DFT results

DFT (r2SCAN) gives Co2IrSn (space group P-3, No. 147) a cell volume per atom of 15.3 Å^3/atom.

r²SCAN+SOC gives ZrIr2Ga (space group I4/mmm, No. 139) a cell volume per atom of 15.8 Å^3/atom.

DFT (LDA) predicts that TlGaSSe (space group P3m1) has a cell volume per atom of 24.7 Å^3/atom.

DFT (r2SCAN) gives La3InCrS7 (space group P1, No. 1) a cell volume per atom of 23.8 Å^3/atom.

DFT-PBEsol predicts that BaAuSn3 (space group I4mm, No. 107) (-1% (001) biaxial strain) has a cell volume per atom of 27.5 Å^3/atom. In experiments on unstrained BaAuSn3 (I4mm), the volume is 27.75 Å³/atom (293 K, diffraction).

DFT (r2SCAN) gives InAg6Al (space group P4/mmm) a cell volume per atom of 17.5 Å^3/atom.

r²SCAN+rVV10 gives RbKEu2As2 (space group P4mm) a cell volume per atom of 36.0 Å^3/atom.

vdW-DF3-opt2 predicts that TmNi2B2C (thulium nickel borocarbide) (space group I4/mmm, No. 139) has a cell volume per atom of 10.5 Å^3/atom.